First-principles data

Formula; Space group; Case; Method; Result; experiment
NbP₂; C2/m; -; DFT-r2SCAN; "ρ 5.33 g cm⁻³; energy above the convex hull of competing phases -26 meV/atom; total DOS at the Fermi energy 0.04 per eV per atom"; density = 5.392 g/cm³ (X-ray)
HfZrCN; P3m1; m/n superlattice, m = 1, n = 1; DFT-r2SCAN; average DOS within approximately ±0.4 eV of the Fermi level 0.290 states/eV per atom; -
β-brass (CuZn); Pm-3m; +1% isotropic strain within the (111) plane; DFT-PBEsol; "average DOS within approximately ±0.2 eV of the Fermi level 0.246 states/eV per atom; mean Fermi speed 13.35 10⁵ m/s; intraband plasma frequency ωp (isotropic average) 9.730 eV; ħω_p,ab 9.723 eV; unscreened plasma frequency along c 9.744 eV; mean ρ0 × λ over crystal directions 7.054 10⁻¹⁶ Ω m²"; -
InSbSi2Se6; R3; -; rev-vdW-DF2; "theoretical minimum vertical gap of the isolated monolayer minus its band gap 0.40 eV; depth of the highest occupied state below the vacuum level in an isolated layer 5.77 eV; ΔE_vac across an isolated layer 0.00 eV; theoretical bandgap difference ΔEg (isolated layer minus bulk crystal) 0.16 eV; 2D magnetization M2D of a freestanding layer 0 μB per nm²"; -
MgAu₂Sn; P4/mmm; -; DFT-r2SCAN; magnetic moment per atom 0.00 μB/atom; -
wurtzite AlN; P6₃mc; -2% isotropic strain within the (0001) plane; DFT (LDA); effective mass of electrons 0.34 m0; -
CdZnSeTe; P3m1; -; PET-OMAD-S (machine-learned potential); cell volume per atom 28.1 A^3/atom; -
CrB; Cmcm; +2% strain applied along the [010] axis; r²SCAN+rVV10; cell volume per atom 8.3 A^3/atom; unstrained CrB (Cmcm): volume = 8.55 Å³/atom (diffraction)